Calculated properties

| crystal | symmetry | system | observed | functional | remark | result |
|---|---|---|---|---|---|---|
| In2Ag2TeSe3 | C2, No. 5 | V_Se, 2b site (0, 0.76, 0.5) | - | r2SCAN+rVV10 with HSE06 band edges | further charges may be stable | (0/2+) charge transition level above the VBM 0.06 eV; (0/2+) charge transition level below the CBM 0.87 eV |
| BiIn2Au4Ba | R-3m, No. 166 | - | - | r2SCAN | - | closest Au–In contact distance 2.78 Å; closest Au–Bi contact distance 3.07 Å; closest Ba–Au contact distance 3.40 Å |
| TiAu2Te3(010) surface | C2/m, No. 12 | TiAu2Te3 termination above TiAu2Te3 | - | r2SCAN+rVV10 | - | surface energy per unit area 0.5 J/m² |
| Gd2Si2O7 | C2/m | at 20 GPa | Gd2Si2O7 (P-1) at ambient pressure: volume 12.29 Å³/atom (diffraction) | BEEF-vdW | - | mean atomic volume 12 Å3/atom |